## fcc Pd (110) surface, top layer Pd, then Pd
DFT (r2SCAN) results
work function: 4.70 eV
observed: work function = 5.2 eV ((110) face)

## CaLa2Ni6Pt3 in R-3m, no. 166
DFT (r2SCAN) results
magnetisation: 0.11 T
spin polarisation at Fermi level: -40 %

## MnGa2Cl8 in C2/m, no. 12
hybrid DFT (HSE06) results
calculated band gap: 4.95 eV

## ordered LaRuGe0.5Si0.5 in P4mm, no. 99, pressure: 2 GPa
hybrid DFT (HSE06) results
calculated band gap: 0.00 eV

## Sc2Ir3Ge in R-3m, no. 166
DFT (r2SCAN) results
field gradient Vzz (Sc): -0.25 ×10²¹ V/m²
field gradient's asymmetry (Sc): 0.00
quadrupole coupling size (Sc): 1.31 MHz
highest NQR line (Sc): 0.281 MHz
field gradient Vzz (Ge): -7.66 ×10²¹ V/m²
field gradient's asymmetry (Ge): 0.00

## FeCo in R-3m, no. 166, double counting: fixed, bands: pbesol, kelvin: 600
PBEsol+DMFT at 600 K with a fixed double counting results
magnetic ions' share of the states at the poorer edge of the gap by DMFT, taken as 0 if there is no gap or a wide band sets it: 0.00 %

## FeIr4Zn, slab cut parallel to the (110) plane, t ≈ 8 Å, outermost Fe atoms replaced with Co
DFT (PBEsol) results
net moment: 0.28 μB per atom

## TaPt2S3Se3 in P3m1, no. 156
rVV10 results
energy of formation: -0.55 eV per atom

## C11H9ClCuN9 in P21/m
r²SCAN+rVV10 results
electron density of states mass: 6.2 m_e
effective density of conduction states at 300 K: 3.9e+20 per cm³
distance to the next conduction band of its spin: 0.00 eV
hole mass: 12 m_e
hole density of states mass: 7.7 m_e
effective density of valence states at 300 K: 5.3e+20 per cm³

## LaBN2 (001) surface in P-1, no. 2, top layer LaN, then N, from the bulk band edges
DFT (r2SCAN) results
surface ionization energy: 2.96 eV

## Ca2InMoO6 in C2/m, no. 12
r²SCAN+U results
distance to the next valence band of its spin: 1.55 eV

## Ca2PdGe2 in C2/m, no. 12
DFT (r2SCAN) results
field gradient Vzz (Pd): 6.27 ×10²¹ V/m²
field gradient's asymmetry (Pd): 0.35
quadrupole coupling size (Pd): 100 MHz
highest NQR line (Pd): 29.3 MHz

## Pt2S3 in R-3m, no. 166
r²SCAN with spin–orbit coupling results
remark: The undoped crystal's own electrons and holes change the coefficient by 10 μV/K or more up to 10²¹ per cm³ at 300 K, up to 10²¹ at 600 K and up to 10²¹ at 900 K, and the second set's often at heavier doping and lower temperature too. Those values hang on the overlap, and on giving electrons and holes the same relaxation time. r2SCAN can close a real gap. HSE06 gives these bands no gap
undoped conductivity over relaxation time (300 K): 150 ×10¹⁸ per Ω m s
undoped conductivity over relaxation time (600 K): 150 ×10¹⁸ per Ω m s
undoped conductivity over relaxation time (900 K): 150 ×10¹⁸ per Ω m s

## 2H-InSe in P6_3/mmc, no. 194, interstitial S atom (S_i)
the study of a defect (r²SCAN+rVV10, against HSE06's band edges) results
defect's formation energy in mid-gap, under the growth that favours it: 0.69 eV
interstitial's formation energy in mid-gap, from its element: -0.21 eV

## Au8InSn2 in C2/m, -1.5% biaxial strain in the (001) plane
DFT (PBEsol) results
longest distance from Au to its first shell of neighbours: 3.321 Å
strain normal to the (001) plane: 3.132 %

## Ba5Bi3 (10-11) surface in P6_3/mcm, no. 193, top layer a half-occupied layer of Ba, then Bi, Ba, BaBi, Ba, Bi, 2 Ba and Bi
r²SCAN+rVV10 results
surface energy: 0.60 J/m²

## SnSe2/PtS2 van der Waals heterostructure
r²SCAN+rVV10 with HSE06 band edges results
electron barrier from the lower sheet into the upper: -0.819 eV

## ordered In0.25Al0.75BO3 in R32, no. 155
DFT (r2SCAN) results
vibrational free energy (50 K): 110 meV/atom
vibrational free energy (100 K): 109 meV/atom
vibrational free energy (200 K): 105 meV/atom
vibrational free energy (298 K): 96 meV/atom
vibrational free energy (600 K): 40 meV/atom
vibrational free energy (1000 K): -84 meV/atom

## orthorhombic BaSi2O5, T/K = 600
DFT (r2SCAN) results
lattice thermal conductivity: 1.6 W/(m K)
isotopically pure lattice thermal conductivity: 1.6 W/(m K)
lattice thermal conductivity in 100 nm grains: 1.5 W/(m K)
lattice thermal diffusivity: 0.66 mm²/s
isochoric heat capacity: 2.38 MJ/(m³ K)
heat capacity weighted anharmonic linewidth percent of frequency: 6.0

## RuAl5 in P4/mmm, no. 123
PET-OMat-S (machine-learned potential) results
shear modulus (Hill average): 29.94 GPa
Young's modulus (Hill average): 80.81 GPa
elastic constant C11: 152.5 GPa
elastic constant C12: 96.36 GPa
elastic constant C13: 82.55 GPa
elastic constant C33: 78.50 GPa

## Ba4O3 in R-3m, no. 166
rev-vdW-DF2 results
barrier to sliding: 0.54 meV/Å²
barrier to sliding, at the harder gap if there are two: 0.54 meV/Å²

## CuHf3N4 in Pm-3m
DFT (LDA) results
volume: 10.8 Å³ per atom

## Mg2AlTaO6 in R3, no. 146
DFT (PBEsol) results
bulk modulus: 195 GPa

## VRhPtZn in I-4m2, no. 119
hybrid DFT (HSE06) results
density of states within about 0.4 eV of the Fermi level: 0.302 states/eV per atom
spin polarisation near the Fermi level: 13.65 %
largest spin moment on one atom: 1.494 μB

## CsScMo2O8 in P-3m1, no. 164, F substituting for O (FO), 2d position, fractional coordinates 1/3, 2/3, 0.06, growth conditions that best promote this defect
r²SCAN with HSE06 band edges results
remark: further charges may be stable
formation energy with Fermi level in mid gap: 0.20 eV

## Co2PdAl4 in I4/mmm, no. 139
DFT (r2SCAN) results
net moment: 0.00 μB per atom

## Au3Zn2Al in Cmmm, no. 65, pressure: 7.5 GPa
TASK results
density of states within about 0.2 eV of the Fermi level: 0.201 states/eV per atom

## ordered In0.5Ga0.5As0.5Sb0.5 (110) surface in P4mm, no. 99, t_film = 8.1 Å
DFT (r2SCAN) results
mean distance to the nearest neighbour: 2.591 Å
distance between the film's outermost nuclei: 5.682 Å
shortest distance between two atoms: 2.502 Å

## Sc2Ag2In in P4/mbm, no. 127
DFT (r2SCAN) results
energy of formation: -0.35 eV per atom

## Mg4In3Ga2 in C2/m, no. 12, neutral In antisite on the Mg site (InMg) (next to 1 Ga, 7 In and 4 Mg), 36-atom simulation cell, with respect to the elemental phases
MACE-MPA-0 (machine-learned potential) results
defect formation energy: 0.22 eV

## Ga2GeSe in I-42d, no. 122
DFT (PBEsol) results
energy of formation: -0.27 eV per atom

## film of BeSe(110) on Al4CO4(110)
r²SCAN+rVV10 with HSE06 band edges results
valence offset (film less substrate): 0.748 eV
conduction offset (film less substrate): -1.12 eV